Simulation summary

| Compound | Space group | System | Theory | Remark | Result | measured |
|---|---|---|---|---|---|---|
| BaMgAg2 | R3m | - | r2SCAN meta-GGA | - | quadrupole coupling size (Mg) 10.7 MHz; highest NQR line (Mg) 3.22 MHz | - |
| BiAlSbO6 | P-31c | - | r2SCAN meta-GGA | - | electrons per atom (filled shells, Bi 6s) 1.5; band centre from the Fermi level (filled shells, Bi 6s) -8.83 eV; electrons per atom (filled shells, Bi 6p) 1.2; band centre from the Fermi level (filled shells, Bi 6p) -4.76 eV; electrons per atom (filled shells, Al 3p) 0.6; band centre from the Fermi level (filled shells, Al 3p) -4.39 eV | - |
| ordered TiI₀.₅Br₁.₅ | Pmn2₁, no. 31 | - | r²SCAN+U+rVV10 shifted to the HSE06 gap | - | refractive index at long wavelengths 2.02; electronic permittivity 4.07; refractive index at 589 nm 2.10; birefringence at long wavelengths 0.104; birefringence at 589 nm 0.163; onset of direct absorption at 1 per μm 2.75 eV | - |
| ordered In₀.₂₅Al₀.₇₅As | P4̄3m, no. 215 | substitutional Mg impurity at the Al site (Mg_Al) | r²SCAN with HSE06 band edges | - | unpaired electrons (charge 0) 1; unpaired electrons (charge -1) 0.00 | - |
| Co₂Mn | C2/m, no. 12 | - | r2SCAN meta-GGA | - | volume 11.8 Å³/atom | - |
| La3Y5S8 | R-3m | Se substituting for S (next to 2 La and 4 Y), 1 in 16 | HSE06 hybrid DFT | - | density of states within about 0.4 eV of the Fermi level 0.398 states/eV per atom | - |
| KPtF6 | R-3 | - | r2SCAN meta-GGA | - | plasma frequency 0.75 eV; rms Fermi velocity 0.69 ×10⁵ m/s; resistivity times mean free path 64.4 ×10⁻¹⁶ Ω m²; lowest plasma frequency 0.60 eV; highest plasma frequency 0.81 eV; resistivity times mean free path along best axis 55.4 ×10⁻¹⁶ Ω m² | - |
| InRh₅Y₄ | P4/mmm, no. 123 | - | r2SCAN meta-GGA | - | field gradient Vzz (In) -5.07 ×10²¹ V/m²; field gradient's asymmetry (In) 0.00; quadrupole coupling size (In) 94.7 MHz; highest NQR line (In) 15.8 MHz | - |
| Ge₂HgMgP₄ | I4̄, no. 82 | -2.4% uniaxial strain along [001] | PBEsol+D3 | doubtful | mean electron mass 0.15 m_e | - |
| amorphous Si51Sr30Al19 oxynitride with 19% N | - | - | r²SCAN+rVV10 | a learned potential made the glass | density 3.31 g/cm³ | - |
| Ag₃Au₄ | I4/mmm, no. 139 | - | r2SCAN meta-GGA | - | plasma frequency 7.81 eV; rms Fermi velocity 12.8 ×10⁵ m/s; resistivity times mean free path 10.5 ×10⁻¹⁶ Ω m²; lowest plasma frequency 7.72 eV; highest plasma frequency 7.99 eV; resistivity times mean free path along best axis 10.3 ×10⁻¹⁶ Ω m² | - |
| FeHf₆Rh₅ | Cmmm, no. 65 | - | r2SCAN meta-GGA | - | mean Bader charge (Hf) 1.55 e; mean Bader charge (Fe) -0.99 e; mean Bader charge (Rh) -1.67 e | - |
| C₉H₁₂O₈Zn | P1̄, no. 2 | - | r²SCAN+rVV10 | - | electron mass (at 3° from a) 1.5 m_e; electron mass (at 19° from c) 9.7 m_e; electron mass (at 20° from the normal to the ac plane) 23 m_e | - |
| Ag₈Te | I4/mmm, no. 139 | - | r2SCAN meta-GGA | - | interband ε2 (0.5 eV) 57; interband ε2 (0.75 eV) 41; interband ε2 (1 eV) 44; interband ε2 (1.25 eV) 37; interband ε2 (1.5 eV) 27; interband ε2 (2 eV) 14 | - |
| CuSb₂Sn | I4̄2d, no. 122 | at 1.5 GPa | BEEF-vdW | - | density of states within about 0.2 eV of the Fermi level 0.546 states/eV per atom | - |
| gallium-oxygen glass (40 at.% Ga and 60 at.% O) | - | Ag interstitial defect (Agᵢ), mean over sites | HSE06 hybrid DFT | this method failed its lab check; a learned potential made the glass | transition level above valence band (+2/+1) 0.83 eV; transition level below conduction band (+2/+1) 2.92 eV | - |
| Ce₂CuTc₃ | C2/m, no. 12 | - | r2SCAN meta-GGA | - | colour CIELAB (L*) 84; colour CIELAB (a*) 1; colour CIELAB (b*) 0.00; colour CIELAB (C*) 1 | - |
| Br₃La | Cmcm, no. 63 | - | r²SCAN+rVV10 | - | nearest neighbours (La–Br) 2.98 Å | - |
| AlC₂Cr₂Ti | P6₃/mmc, no. 194 | chromium 2p core state, reference: chromium, in space group 229 | r2SCAN meta-GGA | - | binding energy from the Fermi level 573.72 eV; binding energy shift -0.54 eV; initial state part of the shift -0.52 eV; screening part of the shift -0.02 eV | - |
| CaFMgO₄V | C2/c, no. 15 | - | r2SCAN meta-GGA | - | hole Frohlich coupling 9.16; mean longitudinal polar phonon 54 meV | - |
| V2O3(SeO3)2 | P21/c | - | r2SCAN meta-GGA | - | electronic permittivity by r2SCAN 4.61 | - |
| vulcanite CuTe | Pmmn | - | revTPSS | - | energy of formation -0.04 eV/atom | formation enthalpy = -23.19 kJ/mol (powder, 298 K, high-speed emf) |
| CoMg | P4/nmm, no. 129 | - | r2SCAN meta-GGA | - | magnetisation 0.67 T; spin polarisation at Fermi level -47 % | - |
| Ba₁₂Ca₃O₃₆Ru₈Sr | P3̄m1, no. 164 | - | r2SCAN meta-GGA | - | volume 14.9 Å³/atom | - |